DFT results

When hexagonal GaCuBa (P-6m2, hexagonal) is calculated with r2SCAN, the computed band gap is 0.00 eV.
When monoclinic Ag₂La₂O₅ (C2/m, monoclinic) (at a pressure of 2 GPa) is calculated with r2SCAN, the lattice constant a is 13.00 Å, the lattice constant b is 4.231 Å, the lattice constant c is 5.199 Å, the density is 7.100 g/cm³, the mean distance to the nearest neighbour is 2.151 Å and the shortest distance from Ag to its first shell of neighbours is 2.071 Å.
When orthorhombic CrCoRb₂Se₄ (Fddd, orthorhombic) is calculated with r²SCAN+rVV10, the nearest neighbours (Cr–Se) is 2.32 Å, the nearest neighbours (Co–Se) is 2.36 Å and the nearest neighbours (Rb–Se) is 3.49 Å.
When monoclinic MoHg₃F₆ (C2/m, monoclinic) is calculated with r²SCAN+U+rVV10, the states at Fermi level with spin-orbit coupling is 0.08 per eV per atom.
We ran r²SCAN+rVV10 on bcc Nb (111)/trigonal BaMg₂Sb₂ (0001) (remark: this method failed a lab check: work of separation) and found that its work of separation is 2.50 J/m².
When a B–La defect pair (B_{Si}–La_{Hf}) in tetragonal HfSiO₄ (I4₁/amd, tetragonal) is calculated with r2SCAN, the lowest energy found relative to the nearest pair (charge -2, 4.65 Å apart) is 0.13 eV.
We ran HSE06 on cubic spinel In₅CuS₈ and found that its computed least direct gap is 1.17 eV and its computed band gap with spin-orbit coupling is 1.08 eV. When In5CuS8 (alloy, Fd-3m) is measured, the smallest direct gap is 1.62 eV (300 K, photoresponse edge of a surface barrier) and the band gap is 1.35 eV (0 K, intrinsic resistivity and Hall effect).
We ran r²SCAN+rVV10 on orthorhombic TbTeI (Pmmn, orthorhombic) and found that its hole density of states mass is 1.1 m_e, its effective density of valence states at 300 K is 3e+19 per cm³ and its distance to the next valence band is 0.11 eV.
We ran r²SCAN and r²SCAN+rVV10 on tetragonal SnBa₄As₄ (P4₂/nmc, tetragonal) and found that its electronic permittivity is 8.60, its ionic permittivity is 10.7, its refractive index is 2.93, its birefringence is 0.020, its reflectance below the gap is 0.242 and its electronic polarisability is 53.9 Å³ per formula unit.
We ran PBEsol on Ba2Sr2Cd4Si3Ge (I4mm) (on the lattice of Ba2Sr2Mg4Si3Ge) and found that its density of states within about 0.4 eV of the Fermi level is 0.253 states/eV per atom.
We ran r2SCAN on NiZrN2 (I41/amd) and found that its magnetic moment is 0.00 μB per atom.
We ran r²SCAN+SOC on hexagonal Ga₂RuSc₆ (P-62m, hexagonal) and found that its density of states within about 0.2 eV of the Fermi level is 0.913 states/eV per atom.
When the Au (001)–WO₃ (001) interface is calculated with r²SCAN+rVV10 with HSE06 band edges, the electron barrier is 0.42 eV.
We ran r2SCAN on hexagonal In₂ZnLa₆ (P-62m, hexagonal) and found that its magnetisation is 0.015 T and its spin polarisation at Fermi level is -1 %.
When monoclinic Bi₂Te₅ (C2/m, monoclinic) is calculated with r²SCAN+D3(BJ), the density of states within about 0.2 eV of the Fermi level is 0.099 states/eV per atom.
When orthorhombic FeY₂B₁₀ (Pbam, orthorhombic) is calculated with r2SCAN, the electrons per atom (filled shells, Y 4d) is 1.7, the band centre from the Fermi level (filled shells, Y 4d) is -4.11 eV, the electrons per atom (filled shells, Fe 3d) is 6.8, the band centre from the Fermi level (filled shells, Fe 3d) is -1.86 eV, the electrons per atom (filled shells, B 2p) is 2.5 and the band centre from the Fermi level (filled shells, B 2p) is -5.00 eV.